First-principles data

| formula | symmetry | case | theory | remark | calculated band-gap energy [eV] | experiment |
|---|---|---|---|---|---|---|
| monoclinic Sr2ZnAl3 | Cm, monoclinic | - | PBEsol | - | 0.00 | - |
| orthorhombic N | Immm, orthorhombic | - | PBE0 | - | 10.05 | N2 (Pa-3): optical gap = 8.5 eV (film, 6 K, VUV absorption) |
| monoclinic TiTeSe4 | C2/m, monoclinic | - | r2SCAN+D3(BJ) | doubtful: the gap is so narrow that the bands may be crossed or inverted | 0.07 | - |
| Ga0.5In0.5TaO4 | P2/c, monoclinic | random solid solution | HSE06 | - | 5.24 | - |
| Zn2GeSiN4 | I-4 | - | GW (G0W0 from r2SCAN) | - | 4.21 | - |
| triclinic ZrTi2O6 | P1, triclinic | - | HSE06 | - | 4.38 | - |
| monoclinic AgPu(SO4)2 | C2/m, monoclinic | - | r2SCAN+U | - | 1.89 | - |
| cubic NiBi3 | Im-3, cubic | - | r2SCAN+rVV10 | - | 0.00 | NiBi3 (orthorhombic, Pnma): band gap = 0 eV (a metal, no gap) |